Computed values

Calculations on BaSrCuAl [R3m, no. 160] with r2SCAN+rVV10 yield a states at the Fermi level of 0.93 per eV per atom.
Calculations on Li₂ZrTeO₆ [R3, no. 146] (600 K) with r²SCAN yield a lattice thermal conductivity of 3.7 W/(m K), an isotopically pure lattice thermal conductivity of 3.7 W/(m K), a lattice thermal conductivity in 100 nm grains of 3.1 W/(m K), a lattice thermal diffusivity of 1.0 mm²/s, an isochoric heat capacity of 3.55 MJ/(m³ K) and a heat capacity weighted anharmonic linewidth percent of frequency of 5.2.
With r2SCAN+rVV10, we obtain for La8SbAs3Te4 [R-3m] a band centre from the Fermi level (filled shells, Sb 5p) of -2.42 eV, an electrons per atom (filled shells, As 4s) of 1.5, a band centre from the Fermi level (filled shells, As 4s) of -10.59 eV, an electrons per atom (filled shells, As 4p) of 3.8, a band centre from the Fermi level (filled shells, As 4p) of -2.61 eV and an electrons per atom (filled shells, Te 5s) of 1.6.
Calculations on ScHfN [P6̄m2, no. 187] (external pressure of 10 GPa) with PET-MAD-S 1.6 (machine-learned potential) yield a volume of 14.3 Å³ per atom.
Calculations on TiTaNiSi₅ [P4/mmm, no. 123] with PBEsol+DMFT yield a largest lasting moment of a d shell in the paramagnet of 0.091 μB, a largest instantaneous moment of a d shell of 1.643 μB and a mass enhancement of the quasiparticles of 1.072.
With r²SCAN, we obtain for Sr₃AlHO₄ [I4/mcm, no. 140] (300 K) a cubic forces at classical thermal displacements percent of harmonic of 15, a four phonon percent of heat carrying phonons scattering of 24 and a tunnelling percent of conductivity of 19.
Calculations on barium diuranate [I4₁/amd, no. 141] with r2SCAN + spin-orbit coupling (remark: The holes are so heavy that they may hop rather than move in bands, which the calculation assumes) yield a undoped conductivity over relaxation time (a, 900 K) of 5.3e-05 ×10¹⁸ per Ω m s and a undoped conductivity over relaxation time (c, 900 K) of 7.5e-06 ×10¹⁸ per Ω m s.
With r²SCAN, we obtain for Mg₂Ga₅ [I4/mmm, no. 139] a mean interband ε2 from 800 to 2500 nm of 44.
With r2SCAN+rVV10, we obtain for NbVS₄ [Cmm2, no. 35] (remark: elastically unstable) a density of 3.96 g/cm³.
With r2SCAN+rVV10 shifted to the HSE06 gap, we obtain for FrNaCdSe₂ [I4̄m2, no. 119] a calculated onset above band gap of 0.11 eV, an onset of direct absorption at 10 per μm of 3.34 eV, a direct absorption at 589 nm of 0.33 per μm and an efficiency of an ideal solar cell 0.5 μm thick by direct absorption of 18.2 %.
With r²SCAN, we obtain for perovskite YGaO₃ [Pnma, no. 62] a specific heat at 300 K of 0.480 J/(g K).
Calculations on the (100) surface of W2Cr [I4/mmm] (7.6 Å film) with SevenNet-0 (machine-learned potential) yield a surface energy of 4.05 J/m².
Calculations on kermesite (Sb2OS2) [P-1] (at 300 K) with r2SCAN+rVV10 yield a median speed (heat carriers along the worst direction) of 1.4 km/s and a median lifetime (heat carriers along the worst direction) of 20 ps.
With r2SCAN+U, we obtain for MnNbF₆ [P1̄, no. 2] an energy above hull of 0.0 meV/atom and a density of 3.66 g/cm³.
Calculations on Zr₃ZnN [Cmcm, no. 63] with r²SCAN (remark: without LO-TO splitting) yield a highest zone-center phonon of 518 cm⁻¹.
With r²SCAN, we obtain for LaRuSn3 [Pm-3n] a volume of 23.7 Å³ per atom. Experimentally, LaRuSn3 (Pm-3n) has a volume of 23.34 Å³/atom (diffraction).
With PBEsol, we obtain for Sc3GaN4 [Cmmm] (-1.5% biaxial strain in the (010) plane) a lowest optical phonon at the zone centre (negative if imaginary) of 59.30 cm⁻¹.
Calculations on ZnAl₃ZrN₅ [R3m, no. 160] with r²SCAN yield a volume of 11.2 Å³ per atom.
Calculations on Ca₄Cu₃Ag₃Ga₂ [R3̄m, no. 166] (2/2 SL) with r²SCAN yield a volume of 19.8 Å³ per atom.
With HSE06, we obtain for Pb2InNpBr8 [P2/m] a calculated band gap of 2.67 eV.
Calculations on Na₄SnO₃ [Cc, no. 9] with HSE06 yield a calculated band gap of 2.62 eV.
With r2SCAN+rVV10, we obtain for a (1 0 0) slab of Tl₂Au₂P₂Se₆ [C2/m, no. 12] (top layer Se, then Tl, from the bulk band edges) a surface ionization energy of 5.17 eV.
With r2SCAN+U, we obtain for Cs₂CrPu₃O₁₂ [C2/m, no. 12] an other spins edge below the valence band top of 0.60 eV and an other spins edge above the conduction band bottom of 0.50 eV.
With r²SCAN, we obtain for V_P⁰ in ordered BeGeAs₁.₅P₀.₅ [C2, no. 5] (phosphorus-rich environment) a formation energy of 2.83 eV.
Calculations on Zn3In2Se6 [R3] with r2SCAN+rVV10 shifted to the HSE06 gap yield a calculated onset above band gap of 0.09 eV, an onset of direct absorption at 10 per μm of 3.30 eV, a direct absorption at 589 nm of 2.7 per μm and an efficiency of an ideal solar cell 0.5 μm thick by direct absorption of 22.4 %.
With N12, we obtain for Ag₂InF₅ [Cmcm, no. 63] (biaxially strained by +1% in the (010) plane) a calculated band gap of 1.56 eV.
Calculations on Ba₂AuGe₃ [Fmmm, no. 69] with r²SCAN yield an absorption of a small sphere in water (400 to 700 nm) of 13 μm²/μm³ and an absorption of a small sphere in water (700 to 1350 nm) of 6.0 μm²/μm³.
Calculations on Cu₃AuO₂ [R3̄m, no. 166] (temperature: 300, mass of: Au, mass: 107.9) with Boltzmann equation in r2SCAN+U, with Au's mass set to 107.9 yield a mean lattice thermal conductivity at 300 K by the Boltzmann equation in r2SCAN+U, with one element's mass changed of 2.93 W/(m K), a lattice thermal conductivity in its best direction at 300 K by the Boltzmann equation in r2SCAN+U, with one element's mass changed of 3.16 W/(m K), a lattice thermal conductivity in its worst direction at 300 K by the Boltzmann equation in r2SCAN+U, with one element's mass changed of 2.45 W/(m K), a ratio of the best direction's lattice thermal conductivity to the worst's at 300 K by the Boltzmann equation in r2SCAN+U, with one element's mass changed of 1.29, a mean lattice thermal conductivity with one isotope of each element at 300 K by the Boltzmann equation in r2SCAN+U, with one element's mass changed of 2.95 W/(m K) and a mean width of the phonons, as a share of their frequency, at 300 K by the Boltzmann equation in r2SCAN+U, with one element's mass changed of 4.29 %.
With r²SCAN, we obtain for Pd₆Pt₂Bi [C2/m, no. 12] a mean Bader charge (Pd) of -0.04 e, a mean Bader charge (Pt) of -0.31 e and a mean Bader charge (Bi) of 0.86 e.
Calculations on La₂NiAu [Pmc2₁, no. 26] with r²SCAN yield an interband ε2 (3 eV) of 11 and an interband ε2 (5 eV) of 5.2.
With r²SCAN, we obtain for SrMg₈Ag₄ [I4/mmm, no. 139] a formation energy of -0.16 eV per atom.
Calculations on Co₄RhPd [F4̄3m, no. 216] with r²SCAN yield a plasma frequency of 5.76 eV, a rms Fermi velocity of 4.09 ×10⁵ m/s, a resistivity times mean free path of 8.69 ×10⁻¹⁶ Ω m² and a spin polarisation of current of 58 %.